Ti2RhH2 (I4/mmm); r2SCAN+D3; E_f: -0.65 eV per atom
Sr3RuO6 (P2_1/c, No. 14); r²SCAN; mass per unit volume: 5.25 g/cc; energy relative to competing phases: 25 meV/atom; cohesive energy E_c: 5.20 eV per atom; N(E_F): 0.37 per eV per atom
InN (F-43m); SevenNet-l3i5 (machine-learned potential); atomic volume: 16.2 Å^3/atom [experiment: InN (P63mc): volume 15.39 Å³/atom (diffraction)]
CdCSe3 (R-3c, No. 167); GGA-PBEsol (remark: without LO-TO splitting); highest-frequency Γ mode without LO–TO splitting: 781 cm⁻¹
bcc W; GGA-PBEsol; atomic volume: 15.7 Å^3/atom [experiment: volume 15.85 Å³/atom (diffraction)]
CdI2-type SnSe2, sheet, layer count 4; LDA; cleavage energy: 0.21 J/m²
BaP2N4 (Imm2, No. 44); r²SCAN; mass per unit volume: 4.58 g/cc; energy relative to competing phases: 39 meV/atom; cohesive energy E_c: 5.00 eV per atom
Ba2Mn2CoAs2O2 (I4/mmm, No. 139); r²SCAN; mass per unit volume: 5.90 g/cc; cohesive energy E_c: 4.39 eV per atom
Ta2NS2 (P-3m1, No. 164); r2SCAN+rVV10; mass per unit volume: 9.15 g/cc; cohesive energy E_c: 6.73 eV per atom; N(E_F): 0.283 per eV per atom
LiReO4 (I-4, No. 82); r²SCAN; high-frequency dielectric constant ε_∞ (r2SCAN): 2.08
NbO(PO4) (C2/m, No. 12); r²SCAN; net spin moment: 0.00 Bohr magnetons per atom
2H-SiC (P6_3mc, No. 186), -1% equibiaxial strain in (10-10); GFN1-xTB (tight binding); theoretical band gap: 2.69 eV [experiment: unstrained SiC (2H, P63mc): band gap 3.2 eV]
hcp Zn, +3% equibiaxial strain in (11-20); r²SCAN; electronic DOS in a window of about ±0.2 eV centered on the Fermi energy: 0.196 states/eV per atom; average band velocity magnitude at E_F: 14.54 10⁵ m/s; orientationally averaged unscreened plasma frequency: 8.924 eV; orientation-averaged ρλ product: 9.905 10⁻¹⁶ Ω m²; strain energy: 14.68 meV/atom; mean in-plane normal stress in the tension-positive convention: 5.068 GPa [experiment: unstrained Zn (P63/mmc): plasma energy 10.01 eV]
tetragonal YOF; the Bethe-Salpeter equation (on r2SCAN's bands); lowest singlet exciton binding energy from the Bethe–Salpeter equation: 1.258 eV; energy separation from S_1 to the first bright excitonic state: 233 meV; total oscillator strength of the first bright excitonic transition: 3.05 per nm³; oscillator strength f of the lowest-energy bright exciton, maximized over light polarization: 4.6 per nm³; exciton singlet–triplet splitting: 267.2 meV
TiZr3O8 (I4/mmm, No. 139); HSE06; theoretical band gap: 3.31 eV
Na3Nb3O6(BO3)2 (Cc, No. 9); r²SCAN; mass per unit volume: 3.94 g/cc; energy relative to competing phases: 19 meV/atom; cohesive energy E_c: 6.14 eV per atom
wurtzite ZnO (P63mc), +2.25% uniaxial strain along [0001], other dimensions held; MACE-MPA-0 (machine-learned potential); strain energy: 3.896 meV/atom; uniaxial stress (tension positive): 4.426 GPa
ZnPd(CN)4 (P4_2/mcm, No. 132); r²SCAN; E_f: 0.19 eV per atom
NbS3 (P2_1/m, No. 11); optB86b-vdW; E_exf per unit area: 28.5 meV/Å²
NaAcSiSe4 (Ama2, No. 40); r²SCAN; mass per unit volume: 5.06 g/cc; energy relative to competing phases: -27 meV/atom; cohesive energy E_c: 4.21 eV per atom
Hf2FeH2 (I4/mmm, No. 139); r²SCAN; atomic volume: 11.7 Å^3/atom
Ba2Fe2O5 (I-42m); r2SCAN+rVV10; highest magnetic moment on any atom: 3.50 μ_B; saturation magnetic polarisation J_s: 0.00 T; energetic preference for ferromagnetism over the lowest-lying alternative ordering: -332.9 meV per magnetic atom [experiment: BaFeO2.5 (monoclinic vacancy-ordered perovskite, P21/c): ordered moment 3.8 μB (for Fe, 300 K, neutron powder diffraction)]
Mn3FeO4 (P222, No. 16); r2SCAN+U; mass per unit volume: 4.56 g/cc; energy relative to competing phases: 34 meV/atom
NaBP2O7 (P-1, No. 2); r2SCAN+rVV10; mass per unit volume: 2.49 g/cc; cohesive energy E_c: 5.59 eV per atom
MnCr2O5 (C2/c, No. 15); r²SCAN; theoretical lowest direct bandgap: 0.62 eV
antifluorite K2O; GGA-PBE; theoretical direct band gap: 2.140 eV
Cd2NiWO6 (R-3, No. 148); r2SCAN+U; E_f: -1.68 eV per atom
cubic double perovskite Cs2AgFeBr6; HSE06; saturation magnetic polarisation J_s: 0.00 T
CsMgFeSe2S (Cmcm, No. 63); r2SCAN+rVV10; mass per unit volume: 4.23 g/cc; energy relative to competing phases: 78 meV/atom; cohesive energy E_c: 3.80 eV per atom
AsTe (R-3m, No. 166); r2SCAN+rVV10; mass per unit volume: 6.65 g/cc; cohesive energy E_c: 2.66 eV per atom; N(E_F): 0.474 per eV per atom
FeCl3 (Imm2, No. 44); r2SCAN+U; net spin moment: 0.00 Bohr magnetons per atom
rock-salt HfN (Fm-3m), at 3 GPa; GGA-PBE; atomic volume: 11.7 Å^3/atom [experiment: HfN (Fm-3m) at ambient pressure: volume 11.53 Å³/atom (diffraction)]